With SevenNet-l3i5+D3(BJ) (machine-learned potential), we obtain for BaCaTi2O6 (space group Amm2) an atomic volume of 12 Å³/atom.
Calculations on LaNi$_2$Zn$_2$ (space group I4/mmm, no. 139) with DFT (r2SCAN) yield an enthalpy of formation of -0.3 eV atom⁻¹.
With PET-MAD-S 1.6 (machine-learned potential), we obtain for ordered Sc$_{0.5}$In$_{0.5}$N (space group P$\bar{4}$m2, no. 115) (+1% biaxial strain in the (001) plane) an energy relative to the unstrained structure of 1.188 meV atom⁻¹ and a direction-averaged in-plane stress σ$_{ip}$ (positive for tension) of 1.242 GPa.
Calculations on BaSn (space group Cmcm, no. 63) with DFT-PBEsol yield an electron-phonon-coupling-weighted log-average phonon energy of 8.1 meV and a λ⟨ω²⟩ of 18 meV².
Calculations on LiLa$_2$Al$_3$ (space group P6$_3$/mmc, no. 194) with DFT (r2SCAN) yield a net spin moment of 0.0 μ_B/atom.
With DFT (r2SCAN), we obtain for Pt$_2$B (space group Pnnm, no. 58) a theoretical density of 16.95 g/cc, an energy of cohesion of 6.14 eV atom⁻¹ and a N(E$_F$) of 0.205 per eV per atom.
With DFT-PBEsol, we obtain for Ti2O3F (space group P4/mmm) a theoretical density of 4.34 g/cc and a N(E$_F$) of 0.23 per eV per atom. Measurements on Ti2O3F (rutile, P42/mnm) find a density of 4.26 g/cm³ (X-ray density, X-ray cell).
Calculations on ZnCdGaAl$_3$O$_8$ (space group R3m, no. 160) (-1.5% biaxial strain in the (0001) plane) with DFT (r2SCAN) yield a direction-averaged hole mass m$_h$ (harmonic mean) of 1.026 m_0.
With DFT (r2SCAN), we obtain for Dy2NiAs2 (space group P63/mmc) a net transport spin polarization along the majority-spin direction of 0.0 %.
Calculations on CsLiHfZrS$_5$ (space group Cm, no. 8) with r2SCAN+rVV10 (remark: without LO-TO splitting) yield a highest phonon wavenumber at q = 0 (without LO–TO splitting) of 410 cm^-1.
With r2SCAN, we obtain for a crystal of BAs grown at anion share 0.7 and a temperature of 900 °C, with beryllium doping of 10^19 per cm³ (remark: in holes, at the solubility limit) a base-10 logarithm of the doping limit per cm³ of 19.52.
With DFT (r2SCAN), we obtain for delta-TiH2 (space group Fm-3m) (at 4 GPa) a mean density of states in a window of roughly ±0.2 eV centred on E$_F$ of 0.528 states/eV per atom, an average electron speed at the Fermi level of 2.041 10⁵ m/s, a polarization-averaged intraband plasma energy of 3.063 eV and a direction-averaged resistivity scaling figure of merit (ρ$_{0λ}$) of 10.54 10⁻¹⁶ Ω m².
With DFT-PBEsol, we obtain for cubic Laves phase CaNi$_2$ (on the lattice of YNi2) a net spin moment of 0.0 μ_B/atom.
With r2SCAN+U fit to orders, Monte Carlo, we obtain for CsV(SO$_4$)$_2$ (space group P$\bar{3}$, no. 147) a Curie temperature from energy mapping of 2 K.
Calculations on Cs2CrCl5 (space group P4/mmm) with r2SCAN+U yield a calculated VBM–CBM gap of 2.0 eV.
Calculations on U7Si2P (space group I4mm) with DFT (r2SCAN) yield a theoretical density of 14.26 g/cc, an energy above the convex hull of competing phases of 118 meV atom⁻¹, an energy of cohesion of 5.45 eV atom⁻¹ and a N(E$_F$) of 1.25 per eV per atom.
Calculations on Rb$_2$AgBiBr$_6$ (space group I4/m, no. 87) with hybrid DFT (HSE06) yield a calculated VBM–CBM gap of 2.6 eV.
Calculations on YGaN$_2$ (space group P3m1, no. 156) with DFT-PBEsol yield an atomic volume of 15 Å³/atom.
With r2SCAN+rVV10, we obtain for ZnMnO2(OH)2 (space group Pm) a maximum magnetic moment on an individual atom of 2.43 μB, a spontaneous magnetization of 0.00 T and a ferromagnetic stabilization energy relative to the lowest competing magnetic order of -4 meV per magnetic atom.
Calculations on Mg$_2$FeH$_4$ (space group Cmcm, no. 63) with DFT (r2SCAN) yield a theoretical density of 2.87 g/cc, an energy above the convex hull of competing phases of 58 meV atom⁻¹ and an energy of cohesion of 2.71 eV atom⁻¹.
Calculations on cubic rhenium(VI) oxide (space group Pm$\bar{3}$m, no. 221) (-3% biaxial strain in the (111) plane) with DFT-PBEsol yield an atomic volume of 13 Å³/atom. Experiment gives unstrained ReO3 (Pm-3m) a volume of 13.02 Å³/atom (diffraction).
Calculations on a free-standing 2D crystal of TiSnS$_4$ (space group P2/m, no. 10) (2 layers) with PBE+D3(BJ) yield a cleavage energy E$_{cl}$ of 0.4 J/m2.
With DFT (r2SCAN), we obtain for antifluorite dicalcium stannide a theoretical density of 3.08 g/cc, an energy above the convex hull of competing phases of 12 meV atom⁻¹ and an energy of cohesion of 3.23 eV atom⁻¹. As measured, Ca2Sn (Pnma) has a density of 3.47 g/cm³ (single crystal, 273 K).
Calculations on Ba$_3$Fe$_2$O$_7$ (space group Ccce, no. 68) with r2SCAN+U yield an atomic volume of 14 Å³/atom.
Calculations on PrMg$_2$PdSn (space group I4/mmm, no. 139) with DFT-PBEsol yield a theoretical density of 6.17 g/cc and a N(E$_F$) of 0.49 per eV per atom.
With evGW0, we obtain for CaTiN$_2$ (space group Pmmn, no. 59) a calculated VBM–CBM gap of 2.2 eV.
With DFT (r2SCAN), we obtain for B11 TiCu (-3.6% biaxial strain in the (110) plane) a calculated VBM–CBM gap of 0.0 eV.
Calculations on MgGaCl3 (space group Pm-3m) with r2SCAN+rVV10 yield a net spin moment of 0.0 μ_B/atom.
With Boltzmann equation in PET-MAD, on a structure that the potential relaxed and DFT didn't, we obtain for CaIBr (calcium bromide iodide) (space group Pnma, no. 62) (temperature: 300) a mean lattice thermal conductivity κ$_L$ at 300 K (BTE, machine learning potential) of 1.00 W/mK, a highest principal lattice thermal conductivity at 300 K from the Peierls–Boltzmann equation with a machine-learned force field of 1.65 W/mK, a smallest principal value of the MLIP-based BTE lattice thermal conductivity tensor at 300 K of 0.54 W/mK, an anisotropy factor κ$_{lat}$(max)/κ$_{lat}$(min) at T = 300 K from the BTE with MLIP force constants of 3.06, an isotropic average of κ$_l$ at 300 K in the absence of isotopic disorder (MLFF-based Boltzmann transport calculation) of 1.00 W/mK and a mean frequency-normalised phonon linewidth at 300 K from MLIP-based Boltzmann transport of 3.0 %.
Calculations on K$_4$Ba$_2$Bi$_2$O (space group I4/mmm, no. 139) with r2SCAN+rVV10 yield an atomic volume of 34 Å³/atom.
Calculations on ScGa (space group Pm$\bar{3}$m, no. 221) with the RPA on formation and cohesion (on PBEsol's orbitals) yield a formation energy in the random phase approximation of -0.60 eV atom⁻¹ and a RPA cohesive energy of 3.73 eV atom⁻¹.
With DFT (r2SCAN), we obtain for K$_2$Ti$_6$O$_{13}$ (potassium hexatitanate) (space group C2/m, no. 12) an atomic volume of 14 Å³/atom.